DFT results

| formula | space group | case | method | remark | result | expt. |
|---|---|---|---|---|---|---|
| Bi3AuO6 | Cmc2_1, no. 36 | - | r²SCAN | - | hull distance 54 meV per atom; cohesive energy E_c 3.72 eV per atom; crystallographic density D_x 9.40 g/cm3; ΔE_f with SOC -0.862 eV per atom | - |
| AgAl3As2Te2 | P-4m2 | C on As's site, in the growth that favours it most | r²SCAN+rVV10 with HSE06 band edges | further charges may be stable | formation energy in the -1 charge state with the Fermi level at the valence band maximum 1.67 eV | - |
| VPtGa | P6_3/mmc, no. 194 | - | PBEsol | not the ground state; doubtful; without LO-TO splitting | highest phonon wavenumber at q = 0 (without LO–TO splitting) 240 cm⁻¹ | - |
| NbSiSb | P4/nmm, no. 129 | - | MS1 | - | cell volume per atom 18.0 Å3/atom | - |
| Y2Rh6SiB | Fm-3m, no. 225 | - | r²SCAN | - | ε_2^inter(0.5 eV) 4.4; ε_2^inter(0.75 eV) 3.5; ε_2^inter(1 eV) 13; ε_2^inter(1.25 eV) 25; ε_2^inter(1.5 eV) 37; ε_2^inter(2 eV) 28 | - |
| K5OsO6 | C2/m, no. 12 | - | HSE06 | - | largest absolute integrated magnetization in any Os atomic sphere 0.42 μB | - |
| PdPtF6 | R-3, no. 148 | T = 300 K | r²SCAN | - | force from third-order IFCs as % of that from second-order IFCs at classical thermal displacements 17; Γ_4ph as a percentage of Γ_total for heat-carrying phonons 12; percentage contribution of tunneling to thermal conductivity 3 | - |
| orthorhombic LaLuO3 | - | - | r²SCAN | - | cell volume per atom 14.6 Å3/atom | - |
| LiNi2O4 | Imma, no. 74 | - | r²SCAN+U shifted to the HSE06 gap | - | RI at 589 nm (along a) 2.83; real part of the refractive index for E ∥ b at 589 nm 2.93; c-axis refractive index at 589 nm 2.82 | - |
| Zr5Ru4Ga | P4/mmm | - | r²SCAN | - | worst-axis ρ_0λ 25.0 ×10⁻¹⁶ Ω m² | - |
| MgZn3S4 | P-43m | interstitial H | DD-RSH-CAM | - | transition level ε(+/-) measured from the VBM 2.80 eV; transition level ε(+/-) measured down from the CBM 1.57 eV | - |
| BiZnO2F | P4mm, no. 99 | electrons as charge carriers | HSE06 with spin–orbit coupling | - | Seebeck coefficient S at T = 300 K and doping concentration 1e+18 cm⁻³ -410 μV/K; Seebeck coefficient S at T = 300 K and doping concentration 1e+19 cm⁻³ -215 μV/K; Seebeck coefficient S at T = 300 K and doping concentration 1e+20 cm⁻³ -62 μV/K | - |
| K2CeInBr8 | P2/m | - | r²SCAN+U | - | hull distance 72 meV per atom; crystallographic density D_x 3.62 g/cm3 | - |
| chalcopyrite AgAlS2 | I-42d | - | HSE06 | - | cell volume per atom 21.4 Å3/atom | volume = 20.80 Å³/atom (diffraction) |
| tetragonal rutile SnO2 | - | - | the Wannier-Mott model (on r²SCAN's masses and permittivity) | by the Wannier-Mott model | calculated exciton binding energy included in the optical gap 0.16 eV | - |
| AlOF | P21/c | - | r²SCAN | - | cell volume per atom 10.6 Å3/atom | - |
| BaCaAg2Au2 | P-3m1 | - | r²SCAN | - | number of electrons in occupied 5p states per Ba atom 6.0; occupied Ba 5p band center relative to the Fermi level -14.12 eV; number of electrons in occupied 4d states per Ag atom 9.9; occupied Ag 4d band center relative to the Fermi level -4.90 eV; number of electrons in occupied 5d states per Au atom 9.8; occupied Au 5d band center relative to the Fermi level -4.48 eV | - |
| Sr2Ta2O7 | Cmcm | at 15 GPa | r²SCAN | - | longest O–neighbour distance in the first coordination sphere 2.107 Å; (V − V_0)/V_0 -10.11 % | - |
| P63/mmc Hf(0001) on Pnna BiTaO4(010), fit 2 | - | - | r²SCAN+rVV10 | this method failed a lab check: work of separation | work of separation 2.07 J m-2 | - |
| ZrNb2Mo | Immm, no. 71 | - | r²SCAN | metallic, and in good metals electrons carry most of the heat | ratio of bulk modulus to shear modulus 3.68; longitudinal wave velocity 5.09 km s⁻¹; transverse speed of sound 2.27 km s⁻¹; Debye velocity 2.56 km s⁻¹; T_D 289 K; minimum lattice thermal conductivity 0.77 W/m-K | - |
| YHf2B6 | P6/mmm, no. 191 | - | r²SCAN | - | cell volume per atom 10.6 Å3/atom | - |
| Sr10MgRu4O20 | I4/m, no. 87 | T = 600 K | r²SCAN | - | a-axis lattice thermal conductivity 2.4 W/m-K; κ_lat (b axis) 2.4 W/m-K; lattice thermal conductivity along the c axis 1.9 W/m-K | - |
| CsCl-type RuSi | Pm-3m | -3.6% uniaxial strain along [111] | HSE06 | - | cell volume per atom 12.1 Å3/atom | - |
| Sc2Co3Al | P6_3/mmc, no. 194 | - | r²SCAN | - | EFG V_zz (Sc) -0.19 ×10²¹ V/m²; Sc-site field-gradient asymmetry parameter 0.00; absolute value of the nuclear quadrupole coupling constant of scandium 1.00 MHz; highest NQR transition frequency for Sc 0.214 MHz; EFG V_zz (Co) -0.92 ×10²¹ V/m²; Co-site field-gradient asymmetry parameter 0.02 | - |
| a-SiO2/(Sr,Yb)O_x/a-HfO2 (Sr:Yb = 75:25 in the interlayer) | - | - | r²SCAN | a learned potential made the glass | threshold-voltage change (ΔV_TH) -0.788 V; thickness added by the inserted layer 2.48 Å; energy per cation with respect to the bulk crystalline oxide -0.835 eV | - |
| Ta5Mo | P4/mmm, no. 123 | - | r²SCAN | without LO-TO splitting | highest phonon wavenumber at q = 0 (without LO–TO splitting) 209 cm⁻¹ | - |
| HfPbSi2CGe3 | Cm, no. 8 | - | BEEF-vdW | - | enthalpy of formation 0.33 eV per atom | - |
| Cu2GeTe3 | Imm2, no. 44 | -2.25% uniaxial strain parallel to [001] | PET-OMat-S (machine-learned potential) | - | cell volume per atom 27.4 Å3/atom | - |
| Hf2Co2Pt | P4/mbm, no. 127 | - | r²SCAN | - | size of the spin moment per cobalt atom with spin-orbit interaction included 1.06 μB; total spin magnetic moment with spin-orbit coupling 1.53 μB per formula unit | - |
| TbMnO3(100) slab | Pnma, no. 62 | - | r²SCAN | 4f levels left out | E_vac − E_VBM 4.70 eV | - |
| Hf3ZrN(11-2) slab | P2/m, no. 10 | - | r²SCAN+rVV10 | - | surface energy per unit area 2.22 J m-2 | - |
| Y2Se3 | C2/c | - | r²SCAN+rVV10 | - | m_h* (9° from c*) 0.48 m_e; hole effective mass at 9° from the a axis 1.4 m_e; m_h* (∥ b) 1.4 m_e | - |